| Crystal | Symmetry | Method | Remark | Result | expt. |
|---|---|---|---|---|---|
| monoclinic SrCaPb2S4 | P21/m, monoclinic | r²SCAN, averaged at 300 K | - | mean hole mass 0.24 mₑ | - |
| Na2TlSb | Fm-3m | r²SCAN+rVV10 | - | net moment 0.00 μB/atom | - |
| hexagonal Au3PbBi2 | P-6m2, hexagonal | r2SCAN meta-GGA | - | net moment 0.00 μB/atom | - |
| tetragonal TiPd2 | I4/mmm, tetragonal | EAM (force field) | doubtful: it relaxed to a cell whose proportions differ from the given one's by over 8% | volume 16.3 Å³/atom | - |
| tetragonal LaPdSi3 | I4mm, tetragonal | r2SCAN meta-GGA | - | net moment 0.00 μB/atom | - |
| LiBi(BO3)2 | R-3 | r2SCAN meta-GGA | - | volume 10.2 Å³/atom | - |
| Li3H(OH)2 | P21/m | r²SCAN+D4 | - | density 1.21 g/cm³; energy above competing phases 51 meV/atom | - |
| rhombohedral RbSmO2 | R-3m, rhombohedral | r²SCAN+rVV10 | - | volume 18.0 Å³/atom | volume 18.23 Å³/atom (diffraction) |